We ran r2SCAN+U on Ag4MoO5 (I-4) and found that its volume per atom is 16.7 Å³/atom. We ran r2SCAN on La2SiO5 (I41/amd) and found that its volume per atom is 17.1 Å³/atom. We ran r2SCAN on AcMg4Tl2 (P42/mnm) and found that its volume per atom is 26.5 Å³/atom. We ran r2SCAN+U+rVV10 on NaMnBr5 (P-1) and found that its volume per atom is 27.5 Å³/atom. We ran HSE06 on TaNi3 (Fmmm) and found that its volume per atom is 11.9 Å³/atom. As measured, TaNi3 (Pmmn) has a volume of 12.22 Å³/atom (diffraction). When CuNiVO4 (Cmcm) is calculated with r2SCAN+rVV10, the volume per atom is 10.5 Å³/atom. When SrCa2N2 (P-3m1) is calculated with WC, the volume per atom is 18.1 Å³/atom. When CdMgO2 (I-42d) is calculated with r2SCAN, the volume per atom is 13.9 Å³/atom. We ran PET-MAD-S 1.6+D3(BJ) (machine-learned potential) on LiIO3 (P63) and found that its volume per atom is 12.8 Å³/atom. In the lab, LiIO3 (P63) shows a volume of 13.44 Å³/atom (diffraction). We ran EAM (force field) on Ta9Cu (Cmmm) (at 4.5 GPa) and found that its volume per atom is 17.1 Å³/atom. When BaLaNi2P2 (P-3m1) is calculated with r2SCAN, the volume per atom is 20.6 Å³/atom. We ran PET-MAD-S 1.6 (machine-learned potential) on MgZnYSi2 (Pmmm) and found that its volume per atom is 18.4 Å³/atom. We ran r2SCAN on CeGd3S6 (P21/m) and found that its volume per atom is 24.5 Å³/atom. When WMoSSe3 (P21/m) is calculated with PET-OMAD-S+D3(BJ) (machine-learned potential), the volume per atom is 18.2 Å³/atom. We ran PBEsol on CsRbLi2Te2 (P4mm) and found that its volume per atom is 32.8 Å³/atom. When ScSe (P63/mmc) is calculated with r2SCAN, the volume per atom is 20.4 Å³/atom. In experiments on ScSe (Fm-3m), the volume is 20.09 Å³/atom (diffraction). When BaNb2O6 (P4mm) is calculated with r2SCAN, the volume per atom is 14.6 Å³/atom. In experiments on BaNb2O6 (P21/c), the volume is 13.86 Å³/atom (diffraction). We ran r2SCAN+D4 on Cd3Be5S4Se4 (P3m1) (at 4 GPa) and found that its volume per atom is 18.4 Å³/atom. We ran r2SCAN+rVV10 on K3Na3SnI8 (R-3m) and found that its volume per atom is 39.5 Å³/atom. We ran HISS on In2CuAu (Amm2) (remark: doubtful: it relaxed to a cell whose proportions differ from the given one's by over 8%) and found that its volume per atom is 19.6 Å³/atom. When Mn2Fe2HfZrSi4 (C222) is calculated with r2SCAN+rVV10, the volume per atom is 14.2 Å³/atom. We ran r2SCAN on Hf3MnCo2 (P4/mmm) and found that its volume per atom is 15.7 Å³/atom. We ran PET-OMat-S (machine-learned potential) on Cu3S2Se (R3m) and found that its volume per atom is 18.6 Å³/atom. When CdRh2In (Fm-3m) is calculated with r2SCAN, the volume per atom is 16.3 Å³/atom.